Al5P2Sb3 [Imm2], neutral Sb vacancy (site 2 of 2), 30-atom cell by r2SCAN+rVV10 → theoretical E_LUMO − E_HOMO 0.038 eV
orthorhombic LiHF [Fmmm] by r2SCAN+rVV10 → theoretical E_g (direct) 7.95 eV
hexagonal Zr₆CuBi₂ [P6̄2m] by r2SCAN meta-GGA → EPC constant λ 0.36, share of the total EPC constant due to the three lowest-frequency phonon branches 17 %, T_c 0.00 K, T_c (anisotropic) 0.12 K, phonon-enhanced Sommerfeld coefficient 22 mJ/(K² mol of formula units), N_↑(E_F) + N_↓(E_F) 0.76 per eV per atom
Li6H4O [Cmcm] by r2SCAN meta-GGA → ⟨q_Bader⟩(Li) 0.87 e, ⟨q_Bader⟩(O) -1.73 e, ⟨q_Bader⟩(H) -0.87 e
orthorhombic Ca₃RhIn [Fmmm] by r2SCAN meta-GGA → imaginary part of the dielectric constant due to interband transitions at 3 eV 5.8, imaginary part of the dielectric constant due to interband transitions at 5 eV 5.2
orthorhombic ZrOsSi [Pnma], holes by r2SCAN + SOC (remark: The undoped crystal's own electrons and holes change the coefficient by 10 μV/K or more up to 10²⁰ per cm³ at 300 K, up to 10²¹ at 600 K and up to 10²¹ at 900 K, and the second set's often at heavier doping and lower temperature too. Those values, of which some even have their sign reversed, hang on the overlap, and on giving electrons and holes the same relaxation time. HSE06 gives these bands a gap of 0.02 eV) → Seebeck coefficient at 600 K and a carrier concentration of 1e+18 cm⁻³ -10 μV/K, Seebeck coefficient at 600 K and a carrier concentration of 1e+19 cm⁻³ -9 μV/K, Seebeck coefficient at 600 K and a carrier concentration of 1e+20 cm⁻³ 3 μV/K, Seebeck coefficient at 600 K and a carrier concentration of 1e+21 cm⁻³ 71 μV/K
rhombohedral Lu₂SI₂ [R3̄m] by r2SCAN meta-GGA → mean atomic volume 29.0 Å³ per atom
beta-SrCN₂ by PET-OMat-S (machine-learned potential) → mean atomic volume 17.7 Å³ per atom; vs observed: volume = 17.12 Å³/atom (293 K, diffraction)
Al4Si3O12 [Pnma] by HSE06 hybrid DFT → theoretical band gap E_g 7.09 eV
Ba3SrNb2O9 [P-3m1] by r2SCAN meta-GGA (remark: has imaginary modes; without LO-TO splitting) → highest Γ-point phonon frequency 830 cm⁻¹
baddeleyite-type HfO₂, Mg-for-Hf substitution paired with a Mg-for-Hf substitution by r2SCAN meta-GGA (remark: the host may rearrange around Mg_Hf–Mg_Hf(0); the host may rearrange around Mg_Hf–Mg_Hf(-1)) → (0/-1) level relative to the valence band maximum 0.33 eV
tetragonal AgIn₂AsS₂ [I4̄m2], In monovacancy, growth conditions most conducive to defect formation by r2SCAN+rVV10 with HSE06 band edges (remark: further charges may be stable) → E_form at the VBM (q = +1) 2.11 eV, E_form at the VBM (q = -1) 3.28 eV, E_form at the VBM (q = -3) 4.94 eV
trigonal Al₂As₂Te₅ [P3̄m1] by the RPA on formation and cohesion (on r2SCAN's orbitals) → RPA cohesive energy 2.76 eV per atom, RPA formation energy -0.183 eV per atom
tetragonal La₂AgIn₈ [P4/mmm] by r2SCAN meta-GGA → second-order elastic constant C11 96.0 GPa, second-order elastic constant C12 29.2 GPa, second-order elastic constant C13 39.5 GPa, second-order elastic constant C33 93.4 GPa, second-order elastic constant C44 25.2 GPa, second-order elastic constant C66 27.8 GPa
orthorhombic Ti₂NbO₅ [Pmn2₁], non-spin-polarized by r2SCAN+U → ρ_calc 5.12 g/cc, N(E_F) 0.369 per eV per atom
Ta4Nb2C3As3 [C2/c] by r2SCAN meta-GGA → closest Ta–C contact distance 2.21 Å, closest Nb–C contact distance 2.25 Å, closest Nb–As contact distance 2.65 Å
tetragonal La₄Ir₂Pt [I4̄2d] by r2SCAN meta-GGA → N(E_F) 0.17 per eV per atom
(112̄0)-oriented rhombohedral Ti₂CoRu₂IrAl₂ surface [R3m], non-spin-polarized by DFT (PBEsol) → E_surf 2.78 J/m^2
ThPuBr6 [R-3] by r2SCAN+U → hull distance 30 meV/atom, ρ_calc 5.29 g/cc
monoclinic NaTlCuI₃ [P2₁/m] by r2SCAN+rVV10 → hull distance 33 meV/atom, cohesive energy E_c 2.77 eV per atom, ρ_calc 5.52 g/cc, E_form (SOC) -0.732 eV per atom
MgAl2TiO6 [R3], Ti vacancy, in the growth that favours it most by r2SCAN with HSE06 band edges → defect formation enthalpy with the Fermi energy at midgap 5.45 eV
hexagonal Nb₅Si₃B [P6₃/mcm] by r2SCAN meta-GGA → ⟨q_Bader⟩(Nb) 0.98 e, ⟨q_Bader⟩(Si) -1.20 e, ⟨q_Bader⟩(B) -1.30 e
Ba2Ni2Rh [R-3m] by r2SCAN+rVV10 → average volume of barium atoms by Bader partitioning 41.4 Å³, average volume of nickel atoms by Bader partitioning 15.5 Å³, average volume of rhodium atoms by Bader partitioning 22.8 Å³
trigonal CsTlCaBr₆ [P312] by HSE06 hybrid DFT → theoretical E_g (direct) 2.82 eV, theoretical band gap including spin-orbit coupling 2.69 eV, theoretical minimum vertical band gap in the presence of SOC 2.70 eV
orthorhombic TaF₅ [Pnma] by r2SCAN+rVV10 → hull distance 28 meV/atom, cohesive energy E_c 5.59 eV per atom, ρ_calc 4.94 g/cc, E_form (SOC) -3.457 eV per atom; vs observed: TaF5 (C2/m): density = 5 g/cm³, formation enthalpy = -1904 kJ/mol (298 K, fluorine bomb calorimetry)
triclinic RbAuI₆ [P1̄] by r2SCAN+rVV10 → hull distance 6 meV/atom, cohesive energy E_c 2.14 eV per atom, ρ_calc 5.30 g/cc, E_form (SOC) -0.463 eV per atom
tetragonal GeB₄Se₄ [I4̄] by r2SCAN+rVV10 → modulus of elasticity in shear 84 GPa, tensile modulus 196 GPa
melt-quenched amorphous Si₂₀.₂B₁₀.₁Zn₅.₂Ca₁.₉O₆₂.₆ by r2SCAN+rVV10 (remark: a learned potential made the glass) → electronic dielectric constant 2.26, static dielectric constant 4.63
orthorhombic Al₃Te₃I [Pnma], at 300 kelvin by r2SCAN+rVV10 → cubic anharmonic force as a percentage of the harmonic force at classical thermal displacements 18, Γ_4ph as a percentage of Γ_total for heat-carrying phonons 14, percent of lattice heat conduction due to interband phonon tunneling 2
orthorhombic CaMnOS [Cmc2₁] by r2SCAN meta-GGA → modulus of elasticity in shear 33.4 GPa, tensile modulus 86.9 GPa, Poisson ratio 0.30, ρ_calc 3.28 g/cc, modulus of hydrostatic compression 73.0 GPa, universal elastic anisotropy (A_U) 0.30
tetragonal BaS₃ [P4̄2₁m], Cl-for-S substitution, atomic position 4e: 0.18, 0.68, 0.48 by r2SCAN+rVV10 with HSE06 band edges → emission bandwidth at 300 K for electron capture by a center of charge 0 0.39 eV
tetragonal La₂Pd₃PtGa₄ [P4̄m2] by r2SCAN meta-GGA → imaginary part of the dielectric constant due to interband transitions at 3 eV 6.6, imaginary part of the dielectric constant due to interband transitions at 5 eV 6.7